hexagonal Be3Na2KSb3 (P-62m) (element: Na) was studied in PBEsol, harmonic, at constant volume, where its PBEsol harmonic phonon heat capacity C_V at 298 K equals 198.0 J/(mol K). Within PBEsol, harmonic, at constant volume, Li4BaAl (R-3m) (element: Ba) is found to have a PBEsol harmonic phonon heat capacity C_V at 298 K of 133.8 J/(mol K). Within PET-OMAD-S (machine-learned potential), Rb4I3Br (Pm-3m) is found to have a mean coefficient of linear thermal expansion at T = 300 K of 52.88 10⁻⁶/K, a Grüneisen parameter at 300 K of 1.942, a C_p at 300 K of 216.48 J/(mol K) and an entropy at 298.15 K of 474.32 J/(mol K). Within PET-OMAD-S (machine-learned potential), cubic PtZrSi (F-43m) is found to have a lowest zone-centre optic mode frequency (negative when imaginary) of 211.2 cm⁻¹, a mean coefficient of linear thermal expansion at T = 300 K of 6.424 10⁻⁶/K, a Grüneisen parameter at 300 K of 1.499, a C_p at 300 K of 69.12 J/(mol K) and an entropy at 298.15 K of 89.46 J/(mol K). Within r²SCAN, harmonic, at constant volume, tetragonal PtAc2BaO5 (P4/mbm) (element: Ba) is found to have a lattice specific heat at 298 K in the harmonic approximation (r2SCAN) of 193.5 J/(mol K). trigonal CdMgTe2 (P3m1) was studied in DFT-PBEsol, where its lowest zone-centre optic mode frequency (negative when imaginary) equals 23.43 cm⁻¹, its mean coefficient of linear thermal expansion at T = 300 K equals 3.861 10⁻⁶/K, its α_⊥c(300 K) equals 4.067 10⁻⁶/K, its α_c at 300 K equals 3.449 10⁻⁶/K, its Grüneisen parameter at 300 K equals 0.382 and its C_p at 300 K equals 95.84 J/(mol K). Within PBEsol, quasi-harmonic to first order, at constant pressure, with the electrons' part, if any, half-Heusler CdLiP is found to have a C_p at 300 K (PBEsol) of 69.3 J/(mol K). FeSi-type OsSi was studied in PET-OMAD-S (machine-learned potential), where its lowest zone-centre optic mode frequency (negative when imaginary) equals 105.8 cm⁻¹, its mean coefficient of linear thermal expansion at T = 300 K equals 4.432 10⁻⁶/K, its Grüneisen parameter at 300 K equals 0.983, its C_p at 300 K equals 43.70 J/(mol K) and its entropy at 298.15 K equals 52.42 J/(mol K). defect chalcopyrite Al2ZnSe4 was studied in PET-OMAD-S (machine-learned potential), where its mean coefficient of linear thermal expansion at T = 300 K equals 9.275 10⁻⁶/K, its Grüneisen parameter at 300 K equals 0.711, its C_p at 300 K equals 160.79 J/(mol K) and its entropy at 298.15 K equals 231.56 J/(mol K). Within PBEsol, harmonic, YCuSi (P63/mmc) is found to have a PBEsol first phonon gap edge ratio (upper/lower, 1 if gapless) of 1.36, a PBEsol zero-point energy of 34.7 meV atom⁻¹ and a vibrational entropy at 298 K (PBEsol) of 94.2 J/(mol K). Within PBEsol with the coupling to phonons, cubic ReO3 is found to have a linear specific heat coefficient of 2.41 mJ/(mol K²). Measurements on ReO3 (Pm-3m) find a Sommerfeld coefficient of 2.8 mJ/(mol K²) (below 4 K, by quasi-adiabatic calorimetry, on a single crystal). Within PET-OMAD-S (machine-learned potential), RhTe (P63/mmc) is found to have an entropy at 298.15 K of 80.78 J/(mol K). Within PBEsol, quasi-harmonic to first order, at constant pressure, tetragonal MoNb2Si2 (P4/mbm) is found to have a C_p at 300 K (PBEsol) of 112.5 J/(mol K). monoclinic ZrLi2Br4Cl2 (Cc) was studied in r²SCAN, harmonic, where its r2SCAN ratio of the top to the bottom of the first phonon gap (1 if gapless) equals 1.06, its zero-point energy (ZPE) calculated with r2SCAN equals 27.1 meV atom⁻¹ and its vibrational entropy S_vib at 298 K (r2SCAN) equals 352.8 J/(mol K). Within a learned potential, harmonic, at constant volume, on a structure that the potential relaxed and DFT didn't, orthorhombic PbCaSr (Pnma) (element: Sr) is found to have a harmonic phonon heat capacity at 298 K calculated with a machine-learned potential of 72.9 J/(mol K). hexagonal CuKSe (P6_3/mmc) (element: Cu) was studied in PBEsol, harmonic, where its PBEsol first phonon gap edge ratio (upper/lower, 1 if gapless) equals 1.1, its PBEsol zero-point energy equals 23.7 meV atom⁻¹, its vibrational entropy at 298 K (PBEsol) equals 119.1 J/(mol K), its PBEsol harmonic phonon heat capacity C_V at 298 K equals 72.3 J/(mol K), its Cu-projected mean phonon frequency from PBEsol equals 131 cm⁻¹ and its 1D u_rms (Cu, 298 K, PBEsol) equals 0.114 Å. Within PBEsol, harmonic, tetragonal Mo2La2BaO3N4 (I4/mmm) is found to have a PBEsol first phonon gap edge ratio (upper/lower, 1 if gapless) of 1, a PBEsol zero-point energy of 58.5 meV atom⁻¹, a vibrational entropy at 298 K (PBEsol) of 275 J/(mol K) and a PBEsol harmonic phonon heat capacity C_V at 298 K of 240 J/(mol K). Within DFT-PBEsol, Heusler Ni2MgSb is found to have a mean coefficient of linear thermal expansion at T = 300 K of 20.21 10⁻⁶/K, a Grüneisen parameter at 300 K of 2.789, a C_p at 300 K of 100.00 J/(mol K) and an entropy at 298.15 K of 143.52 J/(mol K). Within DFT-PBEsol, GaAs (4 GPa) is found to have a mean coefficient of linear thermal expansion at T = 300 K of 3.939 10⁻⁶/K, a Grüneisen parameter at 300 K of 0.583, a C_p at 300 K of 46.16 J/(mol K) and an entropy at 298.15 K of 64.62 J/(mol K). Experimentally, GaAs (F-43m) at ambient pressure has a linear thermal expansion coefficient of 5.8 10⁻⁶/K (300 K), a Grüneisen parameter of 0.75 (high-temperature value, thermal expansion) and a standard entropy of 64.2 J/(mol K) (298 K). Experimentally, GaAs (zincblende, F-43m) at ambient pressure has a heat capacity of 50.6 J/(mol K) (300 K). Within PBEsol, quasi-harmonic to first order, at constant pressure, with the electrons' part, if any, cubic OsV14Sb (Pm-3m) is found to have a C_p at 300 K (PBEsol) of 384 J/(mol K). Within a learned potential, harmonic, on a structure that the potential relaxed and DFT didn't, orthorhombic Ni5LaSb3 (Cmcm) (element: La) is found to have an upper-to-lower edge frequency ratio of the lowest phonon band gap (machine-learning potential, 1 if no gap) of 1, a zero-point energy from a machine-learned potential of 28.9 meV atom⁻¹, a harmonic lattice entropy at 298 K from ML force field phonons of 328.5 J/(mol K), a La phonon band center (MLIP) of 86 cm⁻¹ and a single-axis rms vibrational amplitude of lanthanum at 298 K with a machine learning interatomic potential of 0.109 Å. tetragonal GaAl3As4O16 (I-4) was studied in r²SCAN, harmonic, at constant volume, where its lattice specific heat at 298 K in the harmonic approximation (r2SCAN) equals 403 J/(mol K). Ga3AlP4 (R3m) was studied in DFT-PBEsol, where its lowest zone-centre optic mode frequency (negative when imaginary) equals 65.84 cm⁻¹, its mean coefficient of linear thermal expansion at T = 300 K equals 4.606 10⁻⁶/K, its α_⊥c(300 K) equals 4.623 10⁻⁶/K, its α_c at 300 K equals 4.572 10⁻⁶/K, its Grüneisen parameter at 300 K equals 0.666 and its C_p at 300 K equals 172.64 J/(mol K). Within PET-OMat, quasi-harmonic to first order, at constant pressure, on a structure that the potential relaxed and DFT didn't, LaDyO3 (P3m1) is found to have a molar heat capacity C_p at 300 K using a machine-learning force field of 109.0 J/(mol K).